{"compound": "rhombohedral Bi2Te3", "space_group": "R-3m", "method": "vdW-DF2", "lattice parameter a [angstrom]": 4.615, "cell length c [angstrom]": 32.841, "experiment": "a = 4.383, c = 30.487 Å (tellurobismuthite, hexagonal axes)"}
{"compound": "Ba2SrO3", "space_group": "Cmcm", "system": "at 4.5 GPa", "method": "r2SCAN", "lattice parameter a [angstrom]": 11.02, "cell parameter along the b axis [angstrom]": 6.273, "cell length c [angstrom]": 6.369, "mass per unit volume [g/cm³]": 6.190, "average nearest-neighbor distance [angstrom]": 2.587, "smallest first-neighbour distance of oxygen [angstrom]": 2.540}
{"compound": "LaCu2Al3", "space_group": "P6/mmm, hexagonal", "method": "PBEsol", "lattice parameter a [angstrom]": 5.420, "cell length c [angstrom]": 4.078, "mass per unit volume [g/cm³]": 5.553, "average nearest-neighbor distance [angstrom]": 2.663}
{"compound": "black orthorhombic cesium lead iodide", "method": "PBEsol", "lattice parameter a [angstrom]": 8.968, "cell parameter along the b axis [angstrom]": 12.386, "cell length c [angstrom]": 8.354, "experiment": "a = 10.45, b = 4.796, c = 17.76 Å (single crystal, 295 K, single-crystal X-ray diffraction, on the paper's own axes)"}
{"compound": "La6MoO12", "space_group": "R-3, rhombohedral", "method": "HSE06", "lattice parameter a [angstrom]": 10.26, "cell length c [angstrom]": 9.916}
{"compound": "Pt2B", "space_group": "P63/mmc, hexagonal", "method": "vdW-DF-cx", "lattice parameter a [angstrom]": 2.911, "cell length c [angstrom]": 10.357}
{"compound": "Hf2N2Se", "space_group": "P63/mmc, hexagonal", "system": "+1.6% (0001) biaxial strain", "method": "r2SCAN", "lattice parameter a [angstrom]": 3.664, "cell length c [angstrom]": 13.01, "mass per unit volume [g/cm³]": 10.19, "average nearest-neighbor distance [angstrom]": 2.284, "smallest first-neighbour distance of hafnium [angstrom]": 2.129, "first-shell Hf bond distance (max.) [angstrom]": 2.154}
{"compound": "Pb2Fe2OS2F2", "space_group": "I4/mmm, tetragonal", "system": "at 2 gigapascals", "method": "r2SCAN", "lattice parameter a [angstrom]": 3.974, "cell length c [angstrom]": 18.36, "mass per unit volume [g/cm³]": 7.381, "average nearest-neighbor distance [angstrom]": 2.352, "smallest first-neighbour distance of iron [angstrom]": 1.987, "first-shell Fe bond distance (max.) [angstrom]": 1.987}
{"compound": "ordered Sn0.2Ge0.8Se", "space_group": "Immm, orthorhombic", "system": "under uniaxial strain of -2% in the [001] direction", "method": "r2SCAN", "lattice parameter a [angstrom]": 4.061, "cell parameter along the b axis [angstrom]": 5.714, "cell length c [angstrom]": 19.81, "mass per unit volume [g/cm³]": 5.809, "average nearest-neighbor distance [angstrom]": 2.787, "smallest first-neighbour distance of selenium [angstrom]": 2.762}
{"compound": "Co2Cu3NiAl6", "space_group": "Pm", "system": "+4.5% uniaxial strain along [001]", "method": "r2SCAN", "lattice parameter a [angstrom]": 6.563, "cell parameter along the b axis [angstrom]": 2.792, "cell length c [angstrom]": 8.601, "mass per unit volume [g/cm³]": 5.899, "average nearest-neighbor distance [angstrom]": 2.472, "smallest first-neighbour distance of cobalt [angstrom]": 2.418}
{"compound": "InAlPAs", "space_group": "Pmm2, orthorhombic", "system": "under uniaxial strain of +3% in the [001] direction", "method": "PBEsol", "lattice parameter a [angstrom]": 4.028, "cell parameter along the b axis [angstrom]": 4.053, "cell length c [angstrom]": 5.944, "mass per unit volume [g/cm³]": 4.239, "average nearest-neighbor distance [angstrom]": 2.459, "smallest first-neighbour distance of indium [angstrom]": 2.553}
{"compound": "RbScO2", "space_group": "P63/mmc, hexagonal", "system": "under uniaxial strain of +1% in the [1-100] direction", "method": "r2SCAN", "lattice parameter a [angstrom]": 3.272, "cell length c [angstrom]": 12.77, "mass per unit volume [g/cm³]": 4.585, "average nearest-neighbor distance [angstrom]": 2.329, "smallest first-neighbour distance of oxygen [angstrom]": 2.161, "first-shell O bond distance (max.) [angstrom]": 2.177, "experiment": "unstrained RbScO2 (β, P63/mmc): a = 3.25, c = 12.79 Å (X-ray diffraction)"}
{"compound": "BaPdZnGa", "space_group": "Cm, monoclinic", "method": "r2SCAN", "lattice parameter a [angstrom]": 7.656, "cell parameter along the b axis [angstrom]": 4.419, "cell length c [angstrom]": 6.356, "mass per unit volume [g/cm³]": 6.390, "average nearest-neighbor distance [angstrom]": 2.755, "mean bond length at the Ga site for 6-fold coordination [angstrom]": 2.601}
{"compound": "ZrSnSi2O8", "space_group": "I-4, tetragonal", "method": "r2SCAN", "lattice parameter a [angstrom]": 4.705, "cell length c [angstrom]": 10.65, "mass per unit volume [g/cm³]": 5.553, "average nearest-neighbor distance [angstrom]": 1.730, "smallest first-neighbour distance of silicon [angstrom]": 1.649, "first-shell Si bond distance (max.) [angstrom]": 1.657}
{"compound": "tongbaite (chrome carbide)", "method": "B3LYP", "lattice parameter a [angstrom]": 5.699, "cell parameter along the b axis [angstrom]": 2.808, "cell length c [angstrom]": 11.810, "experiment": "a = 5.533, b = 2.829, c = 11.472 Å (diffraction, on the paper's own axes)"}
{"compound": "CdHg2ZnTe4", "space_group": "Amm2", "method": "r2SCAN", "lattice parameter a [angstrom]": 4.559, "cell parameter along the b axis [angstrom]": 9.140, "cell length c [angstrom]": 12.90, "mass per unit volume [g/cm³]": 6.731, "average nearest-neighbor distance [angstrom]": 2.748, "mean bond length at the Te site for 4-fold coordination [angstrom]": 2.796}